Calculated properties

r²SCAN gives CrPd2Pt (P4/mmm) a calculated VBM–CBM gap of 0.00 eV.
r2SCAN + SOC gives CrPd2Pt5 (I4/mmm) a m_orb(Cr) for M ∥ [110] of 0.123 Bohr magnetons and a Cr orbital moment for magnetization along the c axis of 0.098 Bohr magnetons.
r2SCAN+rVV10 predicts that AgZn2AlTe4 (I-4) has a density ρ of 5.53 g/cm^3, an energy above the convex hull of competing phases of 12 meV per atom and a cohesive energy (E_coh) of 2.99 eV per atom.
r²SCAN gives K2O9P2W (C2/c) a formation enthalpy of -2.43 eV per atom.
r²SCAN predicts that NiPt (Cm) has a formation enthalpy of -0.09 eV per atom. In experiments on NiPt (P4/mmm), the formation enthalpy is -19 kJ/mol, or -0.096 eV/atom (298 K, calorimetry).
r2SCAN+rVV10 with HSE06 band edges predicts that a Mg monovacancy (V(Mg)) in Cd4MgSe5 (I-4) (in the growth environment that most promotes this defect) (remark: further charges may be stable) has a defect formation energy E^f for a mid-gap Fermi level of 1.82 eV.
r²SCAN predicts that silver gallium telluride (Pna2_1) (temperature: 300) has a LTC in the direction of easiest heat flow at 300 K from the phonon Boltzmann equation at the r2SCAN level of 1.63 W/(m·K), a mean κ_lat at 300 K with no phonon–isotope scattering (r2SCAN phonon BTE) of 1.48 W/(m·K), a four-phonon scattering fraction for heat-carrying modes at 300 K from the Boltzmann transport equation with r2SCAN of 22.1 %, a Λ50 at 300 K (phonon BTE, r2SCAN) of 92.3 nm, a κL along a at 300 K (BTE, r2SCAN) of 1.31 W/(m·K) and a κ_lat,b (300 K, BTE, r2SCAN) of 1.46 W/(m·K). When AgGaTe2 (chalcopyrite, I-42d) is measured, the thermal conductivity is 1 W/(m K) (300 K).
BSE on r2SCAN gives N2P2Th3 (R-3m) a N K-edge linear dichroism of 0.67 Mb and a Bethe-Salpeter exciton binding energy Eb of the first N 1s absorption peak of -1.1 eV.
r²SCAN gives Hf8MnPd3 (P4/mmm) a Hf 5d PDOS at EF (states/eV/Hf atom) of 0.66, a Mn 3d PDOS at EF (states/eV/Mn atom) of 0.80 and a Pd 4d PDOS at EF (states/eV/Pd atom) of 0.24.
r²SCAN gives LiBa2AlSi2 (Ibam) a real part of the dielectric function at 633 nm of 14 and an imaginary relative permittivity (2nk) at 633 nm of 16.
HSE06 gives Hg3S5Se3Zn5 (P3m1) (under biaxial strain of +1% in the (0001) plane, other dimensions fixed) a calculated minimum vertical band gap of 0.740 eV.
r²SCAN predicts that BMnTi (P-62m) has an imaginary part of the interband dielectric function at 3 eV of 20 and an imaginary part of the interband dielectric function at 5 eV of 10.